Simulation summary

a learned potential, quasi-harmonic to first order, at constant pressure, on a structure that the potential relaxed and DFT didn't predicts that BP6Y8 (Fm-3m) has a constant-pressure heat capacity at room temperature from a machine-learning potential of 342 J/(mol K).
Experiment gives MgO5Ti2 (Cmcm) a heat capacity of 146.65 J/(mol K) (298 K). a learned potential, quasi-harmonic to first order, at constant pressure, without any electrons' part, on a structure that the potential relaxed and DFT didn't predicts that MgO5Ti2 (Cmcm) has a constant-pressure heat capacity at room temperature from a machine-learning potential of 146.4 J/(mol K).
a learned potential, quasi-harmonic to first order, at constant pressure, without any electrons' part, on a structure that the potential relaxed and DFT didn't predicts that In2Se5Tl4 (P2_1/c) has a constant-pressure heat capacity at room temperature from a machine-learning potential of 277 J/(mol K).
Experimentally, O3Ti2 (R-3c) has a heat capacity of 97.4 J/(mol K) (298.15 K, evaluated compilation). a learned potential, quasi-harmonic to first order, at constant pressure, without any electrons' part, on a structure that the potential relaxed and DFT didn't predicts that O3Ti2 (R-3c) has a constant-pressure heat capacity at room temperature from a machine-learning potential of 93.5 J/(mol K).
a learned potential, quasi-harmonic to first order, at constant pressure, without any electrons' part, on a structure that the potential relaxed and DFT didn't gives LaPd3 (Pm-3m) a constant-pressure heat capacity at room temperature from a machine-learning potential of 99.6 J/(mol K).
a learned potential, quasi-harmonic to first order, at constant pressure, without any electrons' part, on a structure that the potential relaxed and DFT didn't gives GaS4Sc2 (R-3m) a constant-pressure heat capacity at room temperature from a machine-learning potential of 157.5 J/(mol K).
a learned potential, quasi-harmonic to first order, at constant pressure, on a structure that the potential relaxed and DFT didn't predicts that Ga2Si2O7 (C2/c) has a constant-pressure heat capacity at room temperature from a machine-learning potential of 177 J/(mol K).
a learned potential, quasi-harmonic to first order, at constant pressure, without any electrons' part, on a structure that the potential relaxed and DFT didn't gives B2Fe3 (P4/mbm) a constant-pressure heat capacity at room temperature from a machine-learning potential of 98.0 J/(mol K).